DFT results

r2SCAN predicts that AlAu₆ (R3̄) (at 5 GPa) has a lattice constant a of 11.83 Å, a lattice constant c of 2.902 Å, a density of 17.11 g/cm³, a mean distance to the nearest neighbour of 2.610 Å, a shortest distance from Au to its first shell of neighbours of 2.610 Å and a longest distance from Au to its first shell of neighbours of 2.941 Å.

r2SCAN predicts that Ir5Ag (P4/mmm) has a lattice constant a of 2.727 Å, a lattice constant c of 11.87 Å, a density of 20.11 g/cm³, a mean distance to the nearest neighbour of 2.680 Å and a mean distance from Ag to its 12 nearest neighbours of 2.842 Å.

revTPSS gives RbH₃Se₂O₆ (P2₁2₁2₁) a lattice constant a of 6.055 Å, a lattice constant b of 6.526 Å and a lattice constant c of 18.144 Å. Experimentally, it has a = 5.899, b = 6.243, c = 17.909 Å (diffraction, on the paper's own axes).

r²SCAN+D3 predicts that Ti₃Nd₂BaO₁₀ (P2₁/m) (remark: it relaxed far from the starting structure) has a lattice constant a of 7.675 Å, a lattice constant b of 7.602 Å, a lattice constant c of 14.395 Å and a cell angle β of 97.58 degrees.